1. Ti6AlGaC2 in Fm-3m, #225: BEEF-vdW E_form -0.62 eV per atom
2. SrPtIn3 in I4mm: r²SCAN E_form -0.66 eV per atom
3. beryl (Be3Al2Si6O18): r²SCAN E_form -3.08 eV per atom [measured: formation enthalpy -9007 kJ/mol (beryl, 298 K)]
4. Sc2CI2 in P-3m1, #164: r²SCAN+rVV10 (remark: doubtful: it includes the strain energy of another functional's geometry) E_form -1.28 eV per atom
5. YNi4As2 in P4_2/mnm, #136: r²SCAN E_form -0.65 eV per atom
6. L12 ScRh3: r²SCAN E_form -0.65 eV per atom [measured: formation enthalpy -207 kJ/mol (by direct synthesis calorimetry)]
7. YRh2Sn in I4/mmm, #139: r²SCAN E_form -0.82 eV per atom
8. NaLaSiO4 in Pnma, #62: r²SCAN E_form -3.17 eV per atom